At the PET-OMAD-S (machine-learned potential) level, Ru3Mo3Al2 [R32] shows a bulk modulus B of 233 GPa.
At the r2SCAN meta-GGA level, Ca4Ni3Zn [Pmm2] shows a bulk modulus B of 43 GPa.
At the r2SCAN+rVV10 level, Cs2Se3 [Cmc21] shows a bulk modulus B of 15 GPa.
At the r2SCAN+rVV10 level, In7Se2S7 [P3m1] shows a bulk modulus B of 37 GPa.
At the r2SCAN meta-GGA level, Ta4ZnSi [P4/mcc] shows a bulk modulus B of 213 GPa.
According to r2SCAN meta-GGA, Pd2P2O7 [C2/m] has a bulk modulus B of 78 GPa.
At the r2SCAN+rVV10 level, LaInTe2 [R-3m] shows a bulk modulus B of 30 GPa.
At the SOGGA level, SnPtGe [F-43m] shows a bulk modulus B of 123 GPa.
At the MACE-MPA-0 (machine-learned potential) level, BaCa2LaIr [P4/mmm] shows a bulk modulus B of 30 GPa.
At the r2SCAN meta-GGA level, Cd4OS3 [I-42m] shows a bulk modulus B of 70 GPa.
According to MACE-MPA-0 (machine-learned potential), AlSb3Nb4O16 [P1] has a bulk modulus B of 22 GPa.
At the r2SCAN meta-GGA level, Cu3Ge5P6 [I-43m] shows a bulk modulus B of 78 GPa.
At the r2SCAN meta-GGA level, Ti6Sn7O26 [P21/c] shows a bulk modulus B of 209 GPa.
At the r2SCAN meta-GGA level, YScPdPt [Amm2] shows a bulk modulus B of 107 GPa.
At the r2SCAN meta-GGA level, Pd3S2 [R32] shows a bulk modulus B of 113 GPa.
According to r2SCAN meta-GGA, YPdCuGa2 [I-4m2] has a bulk modulus B of 107 GPa.
According to GGA-PBEsol, Zn4InHg3Al4 [I4mm] has a bulk modulus B of 66 GPa.
According to HSE12, IrPd [P-6m2] has a bulk modulus B of 285 GPa.
According to r2SCAN meta-GGA, Ti4IrAg [P4/mmm] has a bulk modulus B of 148 GPa.
According to HSE12s, LaCu2Al3 [P6/mmm] has a bulk modulus B of 89 GPa.
At the r2SCAN+rVV10 level, TiWSe4 [P2/m] (on the lattice of HfWSe4) shows a bulk modulus B of 30 GPa.
At the r2SCAN meta-GGA level, YHfCu2 [P4/mmm] shows a bulk modulus B of 101 GPa.
At the r2SCAN+rVV10 level, ThTe3 [Cmcm] shows a bulk modulus B of 42 GPa.
According to r2SCAN meta-GGA, orthorhombic ZnSnN2 [Pna21] has a bulk modulus B of 151 GPa.
According to r2SCAN+U+rVV10, cobalt(II) hexafluoroantimonate [P-1] has a bulk modulus B of 29 GPa.
When V2AlC (MAX phase, P63/mmc) is measured, the bulk modulus is 201 GPa. At the PET-OMAD-S (machine-learned potential) level, V2AlC [R-3m] shows a bulk modulus B of 162 GPa.
At the r2SCAN meta-GGA level, Cu2GeTe2Se [Imm2] shows a bulk modulus B of 59 GPa.
According to r2SCAN meta-GGA, Mn2GaB2 [Cmmm] has a bulk modulus B of 137 GPa.
According to r2SCAN meta-GGA, Sc2TiAlO [P4/mmm] has a bulk modulus B of 115 GPa.
At the r2SCAN+rVV10 level, C6H9IS3 [P-1] shows a bulk modulus B of 11 GPa.
In the lab, LuVO4 (I41/amd) shows a bulk modulus of 147 GPa (powder, high-pressure X-ray diffraction in methanol-ethanol). According to r2SCAN meta-GGA, lutetium vanadate [Cmcm] has a bulk modulus B of 81 GPa.
According to r2SCAN meta-GGA, Sr2TaO4 [I4/mmm] has a bulk modulus B of 145 GPa.